| Formula | Symmetry | Case | experiment | Theory | Remark | Result |
|---|---|---|---|---|---|---|
| inverse perovskite lithium barium hydride | - | - | - | HSE06 hybrid DFT | - | calculated band gap E_g 3.26 eV |
| ordered Rb0.2Li0.8Br | I-4 | - | - | r2SCAN meta-GGA | - | average volume per atom 28.9 A^3/atom |
| xenotime yttrium phosphate | - | - | - | SCAN | doubtful: it includes the strain energy of another functional's geometry | enthalpy of formation -3.40 eV atom⁻¹ |
| Ba2HfSnO6 | Fm-3m | - | - | r2SCAN meta-GGA | - | calculated Kane energy at the minimum direct band gap 0.00 eV |
| TaO2I | Cmcm | - | - | r2SCAN meta-GGA | - | crystal density 7.15 g/cm3; cohesive energy 6.07 eV atom⁻¹ |
| Mg2PoI2 | R-3m | - | - | HSE06+D3 | - | enthalpy of formation -1.01 eV atom⁻¹ |
| Pa2O2N | P-3m1 | - | - | r2SCAN meta-GGA | - | crystal density 11.89 g/cm3; ΔE vs. competing phases 166 meV/atom; cohesive energy 7.49 eV atom⁻¹; D(E_F) 0.84 per eV per atom |
| B3 aluminum phosphide | - | -1% biaxial strain in the (001) plane | - | MACE-MPA-0 (machine-learned potential) | - | average volume per atom 20.5 A^3/atom |
| CsYTe2 | R-3m | - | - | r2SCAN+rVV10 | - | electron effective mass 0.47 mₑ |
| V2WRh9 | R-3m | - | - | r2SCAN meta-GGA | - | enthalpy of formation -0.38 eV atom⁻¹ |
| perovskite barium zirconium sulfide | - | - | - | r2SCAN meta-GGA | - | crystal density 4.29 g/cm3; ΔE vs. competing phases -26 meV/atom; cohesive energy 5.46 eV atom⁻¹ |
| ThRuSb | P-62m | - | - | DFT (PBEsol) | - | bulk resistivity at room temperature 148.1 μΩ-cm |
| gamma-germanium selenide | - | - | GeSe (P63mc): optical gap = 0.5 eV (nanostructure, doped, 295 K, synchrotron FTIR absorbance) | r2SCAN+rVV10 | - | calculated band gap E_g 0.08 eV |
| zinc-blende HgSe | F-43m | +2.4% biaxial strain in the (111) plane | unstrained HgSe (F-43m): band gap = 0.0 eV (zero-gap material) | r2SCANh | doubtful: the step to a band edge, which was taken from another method's bands, may not hold here | calculated minimum vertical band gap 0.270 eV |
| ε-titanium hydride | I4/mmm | - | volume = 7.25 Å³/atom (diffraction) | rev-vdW-DF2 | - | average volume per atom 7.1 A^3/atom |
| CdZnSeS | R3m | - | Cd0.5Zn0.5S0.5Se0.5 (wurtzite, P63mc): band gap = 2.43 eV (film, 300 K, optical transmission) | HSE06@PBE | - | calculated band gap E_g 1.52 eV |
| D022 titanium trialuminide | I4/mmm | +0.75% biaxial strain in the (001) plane | - | DFT (PBEsol) | - | average volume per atom 15.8 A^3/atom |
| Li2MgGeO4 (lithium magnesium germanate) | Pmn2_1 | - | - | r2SCAN meta-GGA | - | incompressibility 91 GPa |
| Li2VP2 | P-3m1 | - | - | r2SCAN meta-GGA | the magnetic order is undecided | net magnetization 0.23 μB/atom |
| BaRh2PbSb | I4mm | - | - | r2SCAN meta-GGA | - | enthalpy of formation -0.61 eV atom⁻¹ |
| Al3B4N7 | Cm | at 6 GPa | - | rVV10 | - | hole conductivity effective mass (directional harmonic mean) 1.179 mₑ |
| NiCuAl3 | P3m1 | - | - | r2SCAN meta-GGA | - | elastic modulus C33 303.4 GPa; elastic modulus C44 92.17 GPa; Drude plasma energy ħω_p averaged over directions 5.633 eV; intraband plasma energy for polarisation parallel to the basal plane 5.921 eV; bare c-axis plasma frequency ω_p,c 5.008 eV; ρ × λ (directional average) 14.96 10⁻¹⁶ Ω m² |
| ScSeBr | Pmmn | - | - | DFT (PBE) | - | average volume per atom 31.6 A^3/atom |
| PdBrCl | P2/c | 2 + 2 superlattice | - | DFT-LDA | - | average volume per atom 22.6 A^3/atom |